Task: estimate the DFT (PBEsol) result for Cs3I4K (Pm-3m).
Answer: mean electronic relative permittivity 2.877, long-wavelength refractive index (mean over directions) 1.696 and birefringence (extraordinary less ordinary index) 0.000

Q: What does DFT (PBEsol) give for rock-salt PbTe (Fm-3m) (remark: doubtful)?
A: The mean electronic relative permittivity is 30.33, the mean lattice thermal conductivity at 300 K is 2.530 W/(m K), the mean lattice thermal conductivity at 300 K with a single isotope of each element is 2.541 W/(m K) and the long-wavelength refractive index (mean over directions) is 5.507.
Measurements on it find an electronic permittivity of 32.8 (low temperature), a thermal conductivity of 0.022 W/(cm K) (300 K, lattice part) and a refractive index of 5.7 (infrared).

Q: What does DFT (PBEsol) give for rutile (O2Ti) ([100] axis strained uniaxially by +1%)?
A: The mean electronic relative permittivity is 7.949 and the long-wavelength refractive index (mean over directions) is 2.819.
As measured, unstrained O2Ti (rutile, P42/mnm) has an electronic permittivity of 7.37 (weighted mean over directions) and a refractive index of 2.903 (at 589 nm, higher of two principal indices).

Task: estimate the DFT (PBEsol) result for AgO3Ta (R-3c) ([0001] axis strained uniaxially by +1.5%).
Answer: mean electronic relative permittivity 7.042 and long-wavelength refractive index (mean over directions) 2.654

Q: What does DFT (PBEsol) give for O3SrTi (Amm2) (pressure: 3 GPa)?
A: The mean electronic relative permittivity is 6.328 and the long-wavelength refractive index (mean over directions) is 2.516.
In the lab, O3SrTi (Pm-3m) at ambient pressure shows an electronic permittivity of 6.2 (from n squared) and a refractive index of 2.41 (visible light).

Task: estimate the DFT (PBEsol) result for GePt2SiTi2 (P-4m2) (remark: doubtful).
Answer: mean electronic relative permittivity 18.55, mean lattice thermal conductivity at 300 K 25.40 W/(m K), lattice thermal conductivity across the c axis at 300 K 25.99 W/(m K), lattice thermal conductivity along the c axis at 300 K 24.22 W/(m K), mean lattice thermal conductivity at 300 K with a single isotope of each element 26.19 W/(m K) and long-wavelength refractive index (mean over directions) 4.308

Task: estimate the DFT (PBEsol) result for BGaP2 (P3m1) (remark: doubtful).
Answer: mean electronic relative permittivity 10.50, mean lattice thermal conductivity at 300 K 57.75 W/(m K), lattice thermal conductivity across the c axis at 300 K 63.03 W/(m K), lattice thermal conductivity along the c axis at 300 K 47.19 W/(m K), mean lattice thermal conductivity at 300 K with a single isotope of each element 61.32 W/(m K) and long-wavelength refractive index (mean over directions) 3.240

Q: What does DFT (PBE) give for ilmenite NaO3Sb (R-3)?
A: The mean electronic relative permittivity is 3.306, the long-wavelength refractive index (mean over directions) is 1.818 and the birefringence (extraordinary less ordinary index) is -0.239.
Experimentally, it has a refractive index of 1.75 (powder, commercial grade, about 95% pure) and a size of the birefringence of 0.21 (at 589 nm, optically negative, rotary compensator).

Q: What does DFT (PBEsol) give for BGa2P3 (P3m1) (remark: doubtful)?
A: The mean electronic relative permittivity is 10.75, the mean lattice thermal conductivity at 300 K is 31.01 W/(m K), the lattice thermal conductivity across the c axis at 300 K is 31.51 W/(m K), the lattice thermal conductivity along the c axis at 300 K is 30.02 W/(m K), the mean lattice thermal conductivity at 300 K with a single isotope of each element is 32.59 W/(m K) and the long-wavelength refractive index (mean over directions) is 3.278.

Q: What does DFT (PBEsol) give for AsGaPSc (R3m) (remark: doubtful)?
A: The mean electronic relative permittivity is 11.54 and the long-wavelength refractive index (mean over directions) is 3.397.

Q: What does DFT (PBEsol) give for CdGeN2 (R-3m) (remark: doubtful)?
A: The mean electronic relative permittivity is 10.47 and the long-wavelength refractive index (mean over directions) is 3.236.

Q: What does DFT (PBE) give for O4SiTi (P-42_1m)?
A: The mean electronic relative permittivity is 5.890 and the long-wavelength refractive index (mean over directions) is 2.427.